## orthorhombic lithium barium gadolinium oxide LiBaGdO3 (Cmcm, #63)
r2SCAN meta-GGA results
net magnetic moment μ: 0.00 Bohr magnetons per atom

## hexagonal manganese nickel silicide MnNiSi (P-62m, #189)
r2SCAN meta-GGA results
remark: the magnetic order is undecided
net magnetic moment μ: 1.09 Bohr magnetons per atom
observed: MnNiSi (Pnma): saturation moment per atom 0.8733 μB (saturation magnetization)

## orthorhombic strontium zinc oxide Sr2ZnO3 (Immm, #71)
DFT (PBEsol) results
net magnetic moment μ: 0.00 Bohr magnetons per atom

## rhombohedral lanthanum cobalt copper oxide La2CoCuO6 (R-3, #148), (11-20) facet, slab thickness = 8.2 Å
DFT (PBEsol) results
net magnetic moment μ: 0.25 Bohr magnetons per atom

## tetragonal iron silver oxide FeAgO4 (I-4, #82)
MN15-L results
net magnetic moment μ: 0.20 Bohr magnetons per atom

## tetragonal copper titanium niobium selenide Cu6TiNbSe8 (P-42m, #111)
r2SCAN meta-GGA results
net magnetic moment μ: 0.03 Bohr magnetons per atom

## monoclinic BiSbTe3 (P2/m, #10)
r²SCAN+rVV10 results
net magnetic moment μ: 0.00 Bohr magnetons per atom

## PtSn4 (Ccce)
r2SCAN meta-GGA results
net magnetic moment μ: 0.00 Bohr magnetons per atom